formula & symmetry & case & lab value & theory & remark & Sommerfeld coefficient [mJ/(mol K²)] \\
\hline
SnMo$_{2}$C & P-6m2 & - & - & PBEsol+DMFT & - & 7.820 \\
MnSTe & F-43m & on the lattice of ReSTe & - & PBEsol+DMFT & - & 1.461 \\
ZnPtRuY$_{2}$ & Imm2 & - & - & PBEsol+DMFT & - & 6.540 \\
Ga$_{4}$Pd$_{2}$CoCa & R-3m & keeping the CaCoNi$_{2}$Ga$_{4}$ lattice & - & PBEsol+DMFT & - & 12.608 \\
CoY & P6$_{3}$/mmc & - & - & PBEsol+DMFT & - & 15.868 \\
W$_{4}$VTa$_{3}$ & P4/mmm & (110) face, 4.5 Å thick & - & PBEsol+DMFT & - & 22.000 \\
Al$_{3}$Mn$_{4}$Cr$_{2}$ & P-3m1 & - & - & PBEsol+DMFT & - & 16.767 \\
NiGe$_{3}$S$_{2}$Te$_{2}$ & R-3m & - & - & PBEsol+DMFT & - & 13.752 \\
Z-phase CrNbN & - & +0.5% [110] uniaxial strain & - & PBEsol+DMFT & - & 3.129 \\
CoAgAl2 & P-3m1 & (10-10) surface, 9.8 Å film & - & PBEsol+DMFT & - & 9.772 \\
Ti2CrIr2CuGa2 & P-4m2 & +1.5% uniaxial strain along [100], other dimensions held & - & PBEsol+DMFT & - & 44.728 \\
CrCo$_{2}$Te$_{4}$ & P-42m & - & - & PBEsol+DMFT & not the ground state & 52.934 \\
WNb$_{2}$CN$_{2}$ & Amm2 & - & - & PBEsol+DMFT & - & 3.192 \\
RuFe$_{2}$Cr & I4/mmm & - & - & PBEsol+DMFT & - & 21.192 \\
RhNi4 & I4/mmm & - & - & PBEsol+DMFT & - & 59.05 \\
HfTiNi2Ge4 & P4mm & at 10 GPa & - & PBEsol+DMFT & - & 12.400 \\
Sn$_{2}$Ti$_{3}$Zr$_{3}$Si & P-62m & - & - & PBEsol+DMFT & - & 12.195 \\
CuAl2-type Cr$_{2}$B & - & - & Cr2B (Fddd): Sommerfeld coefficient = 11.1 mJ/(mol K²) (from 2 to 10 K, from the heat capacity, on a polycrystal) & PBEsol+DMFT & - & 7.998 \\
Rh$_{2}$Cr & I4/mmm & - & - & PBEsol+DMFT & - & 9.117 \\
PdHfSc$_{2}$ & P4/mmm & - & - & PBEsol+DMFT & - & 12.936 \\
HfCoSi3 & Cmmm & (010) surface, 10.2 Å film & - & PBEsol+DMFT & - & 9.395 \\
Zr2CrMn2Fe & C2/m & - & - & PBEsol+DMFT & - & 71.16 \\
PdNi$_{3}$Te$_{8}$ & C2/m & - & - & PBEsol+DMFT & - & 16.10 \\
RuScNa$_{2}$O$_{6}$ & P4/mmm & P4/mmm ordered phase, 33% dissimilar pairs & - & PBEsol+DMFT & - & 35.38 \\